First-principles data

With r²SCAN, we obtain for tetragonal KN3 [I4/mcm] a lattice vibrational entropy at 50 K of 10.8 J/(mol K), a lattice vibrational entropy at 100 K of 36.4 J/(mol K), a lattice vibrational entropy at 200 K of 76.0 J/(mol K), a lattice vibrational entropy at 298 K of 103.2 J/(mol K), a lattice vibrational entropy at 600 K of 158.0 J/(mol K) and a lattice vibrational entropy at 1000 K of 203.2 J/(mol K). In the lab, it shows a standard entropy of 100 J/(mol K) (298 K). With r²SCAN, we obtain for YbCo2 [Fd-3m] a lattice vibrational entropy at 50 K of 15.0 J/(mol K), a lattice vibrational entropy at 100 K of 42.9 J/(mol K), a lattice vibrational entropy at 200 K of 85.5 J/(mol K), a lattice vibrational entropy at 298 K of 113.4 J/(mol K), a lattice vibrational entropy at 600 K of 164.4 J/(mol K) and a lattice vibrational entropy at 1000 K of 202.5 J/(mol K). With r²SCAN, we obtain for CaZnSn [P63mc] a convex hull distance ΔE_hull of 0.0 meV per atom, a cohesive energy Ec of 2.86 eV per atom, a D(EF) of 0.09 per eV per atom, a Sommerfeld parameter γ from the bare DOS at EF of 0.60 mJ/(mol K²), a theoretical density of 5.26 g cm⁻³ and a formation energy with SOC of -0.591 eV per atom. With r²SCAN, we obtain for LaPdPtGa [P-3m1] a convex hull distance ΔE_hull of 49 meV per atom, a cohesive energy Ec of 5.12 eV per atom, a D(EF) of 0.46 per eV per atom, a Sommerfeld parameter γ from the bare DOS at EF of 4.32 mJ/(mol K²), a theoretical density of 10.23 g cm⁻³ and a formation energy with SOC of -0.963 eV per atom. With PBEsol+DMFT, we obtain for CoCu4In [F-43m] (+1.6% biaxial strain in the (001) plane, other dimensions held) (remark: doubtful: the result may have an error that comes from the set-up or the analysis) a Sommerfeld coefficient γ of 43.302 mJ/(mol K²). With PET-MAD, harmonic, on a structure that the potential relaxed and DFT didn't, we obtain for Y2NiBi4 [Pccm] an edge ratio ν_high/ν_low of the lowest-lying vibrational band gap predicted by an ML potential (1 for a gapless spectrum) of 1.08, a vibrational zero-point energy calculated with a machine learning force field of 17.2 meV per atom and a harmonic lattice entropy at 298 K from ML force field phonons of 335.3 J/(mol K). With r²SCAN, we obtain for BiSnIrO6 [P-31c] a convex hull distance ΔE_hull of 72 meV per atom, a cohesive energy Ec of 4.55 eV per atom, a D(EF) of 0.34 per eV per atom, a Sommerfeld parameter γ from the bare DOS at EF of 7.20 mJ/(mol K²), a theoretical density of 8.51 g cm⁻³ and a formation energy with SOC of -1.203 eV per atom. Calculations on NiLiZn5 [P4/mmm] with PBEsol+DMFT yield a Sommerfeld coefficient γ of 6.979 mJ/(mol K²). Calculations on Y4CTe2S [P2/m] with r²SCAN yield a convex hull distance ΔE_hull of 15 meV per atom, a cohesive energy Ec of 5.49 eV per atom, a D(EF) of 0.33 per eV per atom, a Sommerfeld parameter γ from the bare DOS at EF of 6.24 mJ/(mol K²), a theoretical density of 5.71 g cm⁻³ and a formation energy with SOC of -1.532 eV per atom. With r²SCAN, we obtain for Pd2PtCu [Cmmm] a convex hull distance ΔE_hull of 0.0 meV per atom, a cohesive energy Ec of 4.55 eV per atom, a D(EF) of 0.97 per eV per atom, a Sommerfeld parameter γ from the bare DOS at EF of 9.12 mJ/(mol K²), a theoretical density of 13.73 g cm⁻³ and a formation energy with SOC of -0.104 eV per atom. With r²SCAN, we obtain for bulk Cu6Sn5 an excess volume relative to the pure elements of -5.93 %, a formation energy relative to the pure elements of -40.8 kJ/mol, an energy with respect to the most stable combination of other phases of 9.1 kJ/mol, an E-modulus of 119 GPa, a bulk modulus of 94 GPa and a modulus of elasticity in shear of 46 GPa. Calculations on glassy (ZrO2)0.557(La2O3)0.139(Al2O3)0.127(HfO2)0.177 with r2SCAN+rVV10 (remark: a learned potential made the glass) yield a lattice vibrational entropy at room temperature of 2.36 k_B per atom and a ZPE of 68.3 meV per atom. Calculations on YMn2AlC [Cmcm] with r²SCAN yield a convex hull distance ΔE_hull of 75 meV per atom, a cohesive energy Ec of 4.63 eV per atom, a D(EF) of 0.32 per eV per atom, a Sommerfeld parameter γ from the bare DOS at EF of 3.80 mJ/(mol K²) and a theoretical density of 5.15 g cm⁻³. Calculations on Al3MoO6 [R32] with harmonic phonons (r2SCAN+U, with PBEsol+U's Born charges) yield a ratio of upper to lower edge of the lowest phonon band gap (r2SCAN+U, 1 if no gap) of 1, a vibrational zero-point energy at the r2SCAN+U level of 86.4 meV per atom, a S_vib (298 K, r2SCAN+U) of 120 J/(mol K) and a harmonic isochoric heat capacity at 298 K from r2SCAN with a Hubbard U correction of 166 J/(mol K). With r²SCAN, we obtain for CrFe2Pt [P4/mmm] a convex hull distance ΔE_hull of 28 meV per atom, a cohesive energy Ec of 4.84 eV per atom, a D(EF) of 0.36 per eV per atom, a Sommerfeld parameter γ from the bare DOS at EF of 3.36 mJ/(mol K²), a theoretical density of 11.31 g cm⁻³ and a formation energy with SOC of -0.215 eV per atom. Calculations on Y2Sc3Pd4Si6 [Immm] with r²SCAN yield a convex hull distance ΔE_hull of 40 meV per atom, a cohesive energy Ec of 5.28 eV per atom, a D(EF) of 0.29 per eV per atom, a Sommerfeld parameter γ from the bare DOS at EF of 10.1 mJ/(mol K²) and a theoretical density of 5.70 g cm⁻³. Calculations on Cs2AgAuTe2 [P-6m2] with r2SCAN+rVV10 yield a convex hull distance ΔE_hull of 14 meV per atom, a cohesive energy Ec of 3.03 eV per atom, a D(EF) of 0.013 per eV per atom, a Sommerfeld parameter γ from the bare DOS at EF of 0.18 mJ/(mol K²), a theoretical density of 6.32 g cm⁻³ and a formation energy with SOC of -0.758 eV per atom. With PBEsol+DMFT, we obtain for Fe3N [P6_322] a Sommerfeld coefficient γ of 69.80 mJ/(mol K²). Calculations on ScPt7 [Fm-3m] with r²SCAN yield a convex hull distance ΔE_hull of 26 meV per atom, a cohesive energy Ec of 6.03 eV per atom, a D(EF) of 1.06 per eV per atom, a Sommerfeld parameter γ from the bare DOS at EF of 20.00 mJ/(mol K²), a theoretical density of 18.83 g cm⁻³ and a formation energy with SOC of -0.532 eV per atom. Calculations on Mn3Sn2 [R-3m] with PBEsol+DMFT (remark: not the ground state) yield a Sommerfeld coefficient γ of 61.55 mJ/(mol K²). Calculations on CsVWO6 [Cc] with a learned potential, harmonic, on a structure that the potential relaxed and DFT didn't yield an edge ratio ν_high/ν_low of the lowest-lying vibrational band gap predicted by an ML potential (1 for a gapless spectrum) of 1.15, a vibrational zero-point energy calculated with a machine learning force field of 69.7 meV per atom and a harmonic lattice entropy at 298 K from ML force field phonons of 199.8 J/(mol K). Calculations on CoSi [C2/m] with r2SCAN+DMFT at 600 K with a fixed double counting, paramagnetic yield a gap in the paramagnetic DMFT spectral function of 0.0 eV, a DMFT mass renormalization of 1.26, a DMFT Sommerfeld coefficient Cel/T per formula unit of 2.5 mJ/(mol K²), a highest DMFT-calculated instantaneous local moment along the quantization axis of 1.30 μB and a maximum persistent local magnetic moment along one axis in the paramagnetic state (DMFT) of 0.09 μB. Measurements on CoSi (P213) find a Sommerfeld coefficient of 1.3 mJ/(mol K²). With r²SCAN, we obtain for Fe4Pd2Pt3 [C2/m] a convex hull distance ΔE_hull of 31 meV per atom, a cohesive energy Ec of 5.13 eV per atom, a D(EF) of 0.65 per eV per atom, a Sommerfeld parameter γ from the bare DOS at EF of 13.86 mJ/(mol K²), a theoretical density of 13.41 g cm⁻³ and a formation energy with SOC of -0.240 eV per atom. With r2SCAN+rVV10, we obtain for glassy Ge45Sb17Te10Se28 (at.%) (remark: a learned potential made the glass) a lattice vibrational entropy at room temperature of 4.99 k_B per atom and a ZPE of 24.8 meV per atom.